formula; space group; system; measured; functional; remark; result
NaTlO2; #166; at 3 GPa; -; PET-OMAD-S (machine-learned potential); -; "lattice thermal conductivity (κxx + κyy + κzz)/3 at 300 K 5.711 W/m·K; phonon thermal conductivity perpendicular to the c-axis at 300 K 6.312 W/m·K; lattice thermal conductivity in the c direction at 300 K 4.507 W/m·K; average lattice thermal conductivity of the isotopically pure crystal at 300 K 5.718 W/m·K"
ScCu2Tl; #225; -; -; r²SCAN with the coupling to phonons; -; linear specific heat coefficient at the r2SCAN level 4.08 mJ/(mol K²)
La2MnPdO6; #14; -; -; r²SCAN+U; -; ρ_calc 7.03 g/cc
Ni2In-type Mg2Sn; P63/mmc; -; Mg2Sn (cubic, Fm-3m): density 3.6 g/cm³ (298 K); PBEsol; -; "ρ_calc 4.131 g/cc; average nearest-neighbor distance 2.960 Å; unit cell dimension a 5.001 Å; c 6.209 Å; mean distance between the Mg site and its first-shell neighbors 3.204 Å"
CaRe2O8; P-3m1; -; CaRe2O8 (phase not stated): density 4.94 g/cm³; optB86b-vdW; -; ρ_calc 5.02 g/cc
PbSn4Te5; #139; Sb_Sn defect (site 2 of 2), 25% Sb; -; r²SCAN; -; calculated energy gap between occupied and unoccupied states 0.000 eV
Sr2N (strontium subnitride); #166; -; -; r²SCAN; -; magnetic moment per atom 0.00 μB/atom
YBiTe6; #38; -; -; r²SCAN+rVV10; -; "width of the spectral range with hyperbolic behavior 1.03 eV; chroma 4; L* 80; CIE a* 4; CIELAB yellow-blue coordinate b* -1; minimum plasma frequency over polarization directions 0.31 eV"
NaNiFeF7; #15; -; -; r²SCAN+U; -; "maximum spin polarization of the current over all directions 0.0 %; maximum altermagnetic splitting ΔE_max 0.00 eV; average altermagnetic (AM) splitting of opposite-spin bands 0.000 eV"
MnBr3; R3; -; -; r²SCAN+rVV10; -; "largest site-resolved magnetic moment 4.35 μ_B; μ_0M_s 0.43 T; energy gain of the FM state over the most stable alternative spin configuration 12 meV per magnetic atom"
Pd3Sb; #225; compare: mixture; -; PBEsol; -; "V_PBEsol 15.89 A^3/atom; PBEsol formation energy -0.385 eV per atom"
KGdRu2S6; P4/mmm; -; -; PET-OMat-S (machine-learned potential); without LO-TO splitting; ω_max(Γ) 596 cm-1
Pr3Sm2Au4; P63/mcm; -; -; r²SCAN; 4f moments left out; magnetic moment per atom 0.00 μB/atom
CaRh3B2; P6/mmm; -; -; isotropic Eliashberg theory in PBEsol; -; superconducting transition temperature from isotropic Eliashberg theory 0.0 K
TlMoF6; #12; -; -; r²SCAN; -; E_f -2.59 eV per atom
SnO (tin monoxide); #26; -; SnO (P4/nmm): band gap 0.7 eV (indirect, approximate); HSE06; -; calculated bandgap energy 1.50 eV
SnO2; P2/m; -; SnO2 (P42/mnm): volume 11.91 Å³/atom (diffraction); HSE06; -; average volume per atom 12.0 A^3/atom
RbBO2; Fd-3m; -; -; PBEsol; -; "high-frequency dielectric constant ε∞ 3.42; lowest zone-center optical phonon frequency 146 cm-1; highest zone-centre phonon wavenumber with the longitudinal-optical (LO) correction 991 cm-1; wavenumber span over which the real part of the dielectric function ε1 is negative, within 770 to 1250 cm⁻¹ 138 cm-1"
T2-V5B2Si; -; Nb_V defect (14-fold site), 5% Nb; -; r²SCAN; -; density of electronic states g(E) within roughly 0.4 eV on either side of the Fermi level 0.441 states/eV per atom
Li6Dy4S9; #160; -; -; a learned potential, on a structure that the potential relaxed and DFT didn't; -; "volume of the MLFF-optimized structure without DFT optimization 19.49 A^3/atom; energy of formation ΔEf from a machine-learned interatomic potential at the geometry optimized with that potential rather than DFT -1.998 eV per atom; machine-learned force field energy above the hull of competing phases (MLFF-optimised geometry, not optimised by DFT) 37 meV atom⁻¹"
KCd4As3; #123; -; -; r²SCAN+rVV10; -; "ρ_calc 5.73 g/cc; cohesive energy per atom 2.24 eV per atom"
ZrBr3 (zirconium tribromide); #193; -; -; LDA; doubtful; density of electronic states g(E) within roughly 0.4 eV on either side of the Fermi level 0.306 states/eV per atom
GdSc2UO6; #26; -; -; r²SCAN+U; -; "largest site-resolved magnetic moment 6.85 μ_B; μ_0M_s 0.00 T; energy gain of the FM state over the most stable alternative spin configuration -7 meV per magnetic atom"
TiNbAl2; #139; -; -; PBE; -; average volume per atom 16.5 A^3/atom